DFT results

## AuCdRbSe<sub>2</sub> (Cmme)
r2SCAN+rVV10 results
energy above hull: 0.0 meV/atom
cohesive energy: 3.07 eV/atom
density: 6.44 g/cm³
formation energy with spin-orbit coupling: -0.783 eV/atom

## Cu<sub>2</sub>SrF<sub>6</sub> (C2/m)
r2SCAN+U results
energy above hull: 32 meV/atom
density: 4.26 g/cm³

## I4 K1 V1 (No. 2)
r2SCAN+U+rVV10 results
energy above hull: 63 meV/atom
density: 4.36 g/cm³
formation energy with spin-orbit coupling: -0.882 eV/atom

## U<sub>2</sub>La<sub>2</sub>S<sub>9</sub> (Pmma)
r²SCAN results
energy above hull: 50 meV/atom
cohesive energy: 5.30 eV/atom
density: 6.19 g/cm³
formation energy with spin-orbit coupling: -1.814 eV/atom

## Bi<sub>4</sub>Ba<sub>6</sub>O (P4/mnc)
r2SCAN+rVV10 results
energy above hull: 102 meV/atom
cohesive energy: 3.80 eV/atom
density: 6.50 g/cm³
formation energy with spin-orbit coupling: -1.401 eV/atom

## PdY<sub>2</sub>RaO<sub>5</sub> (P4/mbm)
r²SCAN results
energy above hull: 3 meV/atom
cohesive energy: 6.02 eV/atom
density: 7.69 g/cm³
formation energy with spin-orbit coupling: -2.911 eV/atom

## CaNa<sub>2</sub>SbH (P4/mmm)
r²SCAN results
energy above hull: 20 meV/atom
cohesive energy: 2.53 eV/atom
density: 3.21 g/cm³
formation energy with spin-orbit coupling: -0.708 eV/atom

## Cl6 I1 Os1 (No. 12)
r2SCAN+rVV10 results
energy above hull: 28 meV/atom
cohesive energy: 2.78 eV/atom
density: 3.96 g/cm³
formation energy with spin-orbit coupling: -0.550 eV/atom

## CrMgSi<sub>2</sub>O<sub>6</sub> (C2/c)
r2SCAN+U results
energy above hull: 43 meV/atom
density: 3.48 g/cm³

## SnGa<sub>2</sub>Ca<sub>6</sub> (Immm)
r²SCAN results
energy above hull: 44 meV/atom
cohesive energy: 2.86 eV/atom
density: 2.97 g/cm³
formation energy with spin-orbit coupling: -0.482 eV/atom

## Ni<sub>2</sub>MgO<sub>4</sub> (Cm)
r2SCAN+U results
energy above hull: 54 meV/atom
density: 4.94 g/cm³

## Sb2O5 (Pbam)
r²SCAN results
energy above hull: 65 meV/atom
cohesive energy: 4.11 eV/atom
density: 6.31 g/cm³
formation energy with spin-orbit coupling: -1.338 eV/atom
experiment: Sb2O5 (C2/c): density = 6.7 g/cm³, formation enthalpy = -971.9 kJ/mol (298 K, Barin thermochemical tables); Sb2O5 (cubic): cohesive energy = 4.0952 eV per atom (0 K)

## Ca2Mn3O8 (C2/m)
r2SCAN+U results
energy above hull: 0.0 meV/atom
density: 4.13 g/cm³

## LaK<sub>2</sub>CsCl<sub>6</sub> (R3)
r2SCAN+rVV10 results
energy above hull: 72 meV/atom
cohesive energy: 3.96 eV/atom
density: 2.58 g/cm³

## Na2BePH (P21/m)
r²SCAN results
energy above hull: 32 meV/atom
cohesive energy: 2.77 eV/atom
density: 1.76 g/cm³

## UTlCl<sub>6</sub> (C2/m)
r2SCAN+U results
energy above hull: 0.0 meV/atom
density: 4.29 g/cm³

## AlKRb<sub>2</sub>As<sub>2</sub> (Ibam)
r2SCAN+rVV10 results
energy above hull: 0.0 meV/atom
cohesive energy: 2.74 eV/atom
density: 3.35 g/cm³

## Pd(NO<sub>3</sub>)<sub>2</sub>·2H<sub>2</sub>O (P2<sub>1</sub>/c)
r2SCAN+rVV10 results
energy above hull: 5 meV/atom
cohesive energy: 3.73 eV/atom
density: 3.03 g/cm³

## MgLiBrCl<sub>2</sub> (P2<sub>1</sub>/m)
r2SCAN+rVV10 results
energy above hull: 20 meV/atom
cohesive energy: 3.52 eV/atom
density: 2.77 g/cm³

## Ti<sub>6</sub>Ca<sub>2</sub>O<sub>11</sub>N<sub>2</sub> (Cm)
r²SCAN results
energy above hull: 69 meV/atom
cohesive energy: 6.53 eV/atom
density: 3.72 g/cm³

## Ga<sub>3</sub>Na<sub>2</sub>Sb<sub>3</sub> (Pnma)
r2SCAN+rVV10 results
energy above hull: 0.0 meV/atom
cohesive energy: 2.82 eV/atom
density: 4.98 g/cm³
formation energy with spin-orbit coupling: -0.351 eV/atom

## AmCr<sub>2</sub>LaO<sub>6</sub> (Pmc2<sub>1</sub>)
r2SCAN+U results
energy above hull: 5 meV/atom
density: 8.31 g/cm³
formation energy with spin-orbit coupling: -3.057 eV/atom

## Pu<sub>2</sub>AgK<sub>3</sub>Se<sub>6</sub> (C2/m)
r2SCAN+rVV10 results
energy above hull: 50 meV/atom
cohesive energy: 3.87 eV/atom
density: 5.78 g/cm³
formation energy with spin-orbit coupling: -1.414 eV/atom

## Fe<sub>8</sub>Ni<sub>3</sub>Ba<sub>2</sub>Sb<sub>2</sub>O<sub>22</sub> (C2/m)
r2SCAN+U results
energy above hull: 42 meV/atom
density: 5.71 g/cm³
formation energy with spin-orbit coupling: -1.806 eV/atom

## NiCuCsF<sub>5</sub> (Imma)
r2SCAN+U results
energy above hull: 0.0 meV/atom
density: 4.71 g/cm³

## Ca3YRhO6 (R-3c)
r²SCAN results
energy above hull: 37 meV/atom
cohesive energy: 5.82 eV/atom
density: 4.85 g/cm³

## Rh<sub>2</sub>LaO<sub>6</sub> (P-31m)
r²SCAN results
energy above hull: 62 meV/atom
cohesive energy: 5.18 eV/atom
density: 6.10 g/cm³

## C<sub>14</sub>H<sub>16</sub>F<sub>3</sub>NO<sub>2</sub> (P-1)
r2SCAN+rVV10 results
energy above hull: 210 meV/atom
cohesive energy: 4.79 eV/atom
density: 1.51 g/cm³

## PtLiBr<sub>4</sub> (P2<sub>1</sub>/c)
r2SCAN+rVV10 results
energy above hull: 49 meV/atom
cohesive energy: 3.04 eV/atom
density: 5.79 g/cm³
formation energy with spin-orbit coupling: -0.758 eV/atom

## C<sub>20</sub>H<sub>16</sub>ClNO (P-1)
r2SCAN+rVV10 results
energy above hull: 218 meV/atom
cohesive energy: 5.20 eV/atom
density: 1.47 g/cm³

## CrZnAc<sub>2</sub>O<sub>6</sub> (P4/mmm)
r2SCAN+U results
energy above hull: 21 meV/atom
density: 8.94 g/cm³
formation energy with spin-orbit coupling: -2.902 eV/atom

## Co<sub>7</sub>Y<sub>2</sub> (R-3m)
r²SCAN results
energy above hull: 35 meV/atom
cohesive energy: 4.68 eV/atom
density: 7.57 g/cm³